First-principles data

According to r2SCAN, Y2Fe2Si2B (space group C2/m) has a net spin moment of 0.00 Bohr magnetons per atom. According to r2SCAN, TaGe (space group Immm) has a Ge quadrupolar coupling magnitude of 39.6 MHz and a highest nuclear quadrupole resonance frequency of germanium of 6.08 MHz. At the r2SCAN+rVV10 level, RbCeAuS3 (space group Cmcm) shows an energy above the hull (EAH) of 5 meV atom⁻¹, an energy of cohesion of 4.51 eV atom⁻¹, a density ρ of 5.59 g/cc and a formation energy per atom including spin-orbit coupling of -1.478 eV atom⁻¹. At the r2SCAN level, silver gallium sulfide (space group R-3m) (+2.25% shear deformation between [11-20] and [1-100]) shows a hole effective mass (harmonic mean over directions) of 0.579 m_0, a strain energy per atom of 1.112 meV atom⁻¹ and a shearing stress (τ) of 0.776 GPa. According to HSE06, Pt5IrSi3 (space group Amm2) has a calculated band-gap energy of 0.00 eV. At the PBEsol level, In2HfN3 (space group P-3m1) (remark: doubtful: two programs disagree under PBEsol) shows a v_L (polycrystal) of 4.661 km/s. At the PBEsol level, ZrRuSi2 (space group R-3m) (at the lattice parameters of ZrCoSi2) shows an average DOS within approximately ±0.2 eV of the Fermi level of 0.448 states/eV per atom, an average Fermi velocity of 4.224 10⁵ m/s, an orientationally averaged unscreened plasma frequency of 4.442 eV, a free-carrier plasma energy in the ab plane of 4.848 eV, a c-axis unscreened plasma energy of 3.492 eV and a (ρλ)_avg over directions of 13.23 10⁻¹⁶ Ω m². According to r2SCAN, Ti10GaSb5 (space group I422) (remark: metallic, and in good metals electrons carry most of the heat) has a ratio of bulk to shear moduli (K/G) of 1.95, a longitudinal wave velocity of 5.62 km/s, a shear sound velocity of 3.10 km/s, an average sound speed v_avg of 3.46 km/s, a Debye temp. of 392 K and a κ_ph,min of 0.95 W m-1 K-1. According to r2SCAN+rVV10, C18H14N2O4S (space group P-1) has an average electron effective mass of 3.20 m_0. At the r2SCAN+U level, K6NiSi2O8 (space group P-1) shows an O 2p PDOS per atom integrated over occupied states of 5.2 and an occupied O 2p band centre relative to the VBM of -2.49 eV. At the r2SCAN level, Y2Sc4In3C3 (space group C2/c) shows an occupied C 2p band center relative to the Fermi level of -1.90 eV. In the lab, AgBiP2S6 (P-1) shows a band gap of 1.7 eV (powder, 295 K, diffuse reflectance). At the vdW-DF3-opt2 level, AgBiP2S6 (space group P-1) shows a calculated band-gap energy of 1.07 eV. At the r2SCAN level, BaZnOSe (space group P3m1) shows a ∂E_g/∂p of 56.9 meV/GPa, a calculated band-gap deformation potential dE_g/d ln V of -3.18 eV, a calculated volume deformation potential of the minimum direct band gap of -3.18 eV and a hydrostatic bulk modulus of 55.9 GPa. According to r2SCAN, MnPt5 (space group C2/m) has a manganese electric field gradient (V_zz) of 2.63 ×10²¹ V/m², an asymmetry parameter η of the Mn EFG tensor of 0.88, a Mn quadrupolar coupling magnitude of 21.0 MHz and a highest nuclear quadrupole resonance frequency of manganese of 5.67 MHz. At the r2SCAN+rVV10 level, FeTaTe3 (20-1) (space group P2_1/m) (terminated by Te over Ta, Te and Fe) shows a sphere-integrated magnetisation of the outermost tantalum atoms of 0.26 μB and a sphere-integrated magnetisation of the outermost iron atoms of 2.82 μB. At the r2SCAN with HSE06 band edges level, the point defect N_O in SnGeO4 (space group I4_1md) (Wyckoff 8b, (x, y, z) = (0, 0.19, 0.73)) shows an unpaired electron count at charge +1 of 0.00, an unpaired electron count at charge 0 of 1 and an unpaired electron count at charge -1 of 0.00.